Computed values

- Pd<sub>2</sub>LaAs<sub>2</sub> (I4/mmm): r2SCAN+D3 longitudinal acoustic velocity (v<sub>L</sub>) 4.53 km/s, transverse elastic wave velocity 2.26 km/s, characteristic Debye temperature Θ 281 K [lab value: Debye temperature = 261 K (calorimetric, low-temperature specific heat)]
- amorphous Si<sub>0.61</sub>Al<sub>0.27</sub>B<sub>0.12</sub>O<sub>1.45</sub>N<sub>0.24</sub>: r2SCAN+rVV10 (remark: a learned potential made the glass) longitudinal sound speed c<sub>L</sub> 6.52 km/s, transverse acoustic velocity 3.82 km/s
- amorphous SiO<sub>2</sub>–MgO–B<sub>2</sub>O<sub>3</sub> (67.4 mol% SiO<sub>2</sub>, 25.7 mol% MgO, 7 mol% B<sub>2</sub>O<sub>3</sub>): r2SCAN+rVV10 (remark: a learned potential made the glass) longitudinal sound speed c<sub>L</sub> 5.74 km/s, transverse acoustic velocity 3.31 km/s
- B1 CdO: rVV10 longitudinal acoustic velocity (v<sub>L</sub>) 4.97 km/s, transverse elastic wave velocity 2.44 km/s, characteristic Debye temperature Θ 341 K [lab value: Debye temperature = 255 K (NaCl structure, diffraction, neutral-atom scattering factors, X-ray Debye-Waller factors)]
- Al<sub>5</sub>Er<sub>3</sub>O<sub>12</sub> garnet: vdW-DF3-opt2 longitudinal acoustic velocity (v<sub>L</sub>) 7.19 km/s, transverse elastic wave velocity 4.14 km/s, characteristic Debye temperature Θ 620 K [lab value: Debye temperature = 630 K]
- β-brass (ZnCu) (Pm-3m): DFT-r2SCAN longitudinal acoustic velocity (v<sub>L</sub>) 4.69 km/s, transverse elastic wave velocity 2.16 km/s, characteristic Debye temperature Θ 281 K [lab value: Debye temperature = 288 K (from elastic constants, low-temperature elastic constants)]